First-principles data

crystal	space group	system	method	remark	result	expt.
Al4 Cu1 Ru1	C2/m	-3% uniaxial strain along [100]	r²SCAN	-	lattice constant a 8.604 Å; lattice constant b 3.204 Å; lattice constant c 6.351 Å; density 5.520 g/cm³; mean distance to the nearest neighbour 2.577 Å; shortest distance from Cu to its first shell of neighbours 2.559 Å	-
monazite-type lanthanum vanadate	-	Er-on-vanadium substitution, 1 in 4	PBEsol	-	lattice constant a 6.822 Å; lattice constant b 7.146 Å; lattice constant c 8.286 Å; mean distance from the doped site to its 4 nearest neighbours 2.120 Å; change in volume per atom -0.435 %	-
Cs2 Mg1 Se8 Sn3	P2₁2₁2₁	-	RPBE	it relaxed far from the starting structure	lattice constant a 8.256 Å; lattice constant b 15.140 Å; lattice constant c 19.374 Å	a = 7.905, b = 12.766, c = 18.474 Å (293 K, diffraction, on the paper's own axes)
Ag2 Ca1 O4 Sr1	P1̄	-	HSE06	-	lattice constant a 3.508 Å; lattice constant b 5.814 Å; lattice constant c 5.948 Å; density 5.829 g/cm³; mean distance to the nearest neighbour 2.147 Å	-
Al2 C2 Nb1 Zr3	P3m1	+2% biaxial strain in the (0001) plane	r²SCAN	-	lattice constant a 3.323 Å; lattice constant c 14.22 Å; density 5.427 g/cm³; mean distance to the nearest neighbour 2.454 Å; shortest distance from C to its first shell of neighbours 2.238 Å; longest distance from C to its first shell of neighbours 2.309 Å	-
B3 N1 O10 Pb3	Pnma	-	HSE06+D3	-	lattice constant a 10.285 Å; lattice constant b 7.926 Å; lattice constant c 11.060 Å	a = 10.348, b = 7.891, c = 11.212 Å (293 K, diffraction, on the paper's own axes)
Cl2 Nb1 S2	C2/m	-	PBEsol	-	lattice constant a 6.206 Å; lattice constant b 11.025 Å; lattice constant c 7.072 Å; cell angle β 109.05 degrees	a = 6.278, b = 11.091, c = 6.693 Å (crystal structure determination, on the paper's own axes)
InAlTe2	Cm	-	HSE06	-	lattice constant a 6.899 Å; lattice constant b 12.67 Å; lattice constant c 6.865 Å; density 5.068 g/cm³; mean distance to the nearest neighbour 2.768 Å; β of the conventional cell 119.9 °	-